First-principles data

[r2SCAN] ScNbO4 in I41/a: calculated lowest direct bandgap = 4.092 eV; vs lab value: ScNbO4 (P2/c): optical gap = 4.8 eV (from a fit with excitons, not a Tauc plot, at room temperature, by diffuse reflectance, on a powder)
[HSE06] BaY2O4 in Fd-3m, +2.25% biaxial strain in the (110) plane: calculated lowest direct bandgap = 5.136 eV
[PBEsol] KLiBe2Bi2 in P-3m1: calculated lowest direct bandgap = 0.368 eV
[HLE16] C4HN5 in P21/c, under 2 GPa pressure: calculated lowest direct bandgap = 4.106 eV
[DD-PBE0] B8 BaO, under 8 GPa pressure: calculated lowest direct bandgap = 4.176 eV; vs lab value: BaO (NaCl type, Fm-3m) at ambient pressure: smallest direct gap = 3.98 eV (single crystal, 2 K, direct gap at X point)
[r2SCAN] Rb2PtH6 in Fm-3m, (110) surface, 6.0 Å film: calculated lowest direct bandgap = 4.791 eV
[HSE06] ZnGeO3 in Amm2: calculated lowest direct bandgap = 3.371 eV
[HSE06] Na2Li2HfO4 in C2/m: calculated lowest direct bandgap = 4.901 eV
[HSE06] Rb2HfBr4I2 in C2/m, uniaxially strained by +2.4% along [010], zero transverse strain: calculated lowest direct bandgap = 3.848 eV
[HSE06] Lu2Ge2O7 in C2/m, lattice parameters set to Lu2Si2O7 values: calculated lowest direct bandgap = 5.995 eV
[PBEsol] Al4B3P3As4 in R3m, -0.75% uniaxial strain along [0001]: calculated lowest direct bandgap = 0.442 eV
[RS-DDH] C18H12As4 in P-1 (remark: doubtful: the cells may differ in a second way, such as a distortion that only some of them made, so their differences needn't come from the stated change): calculated lowest direct bandgap = 2.252 eV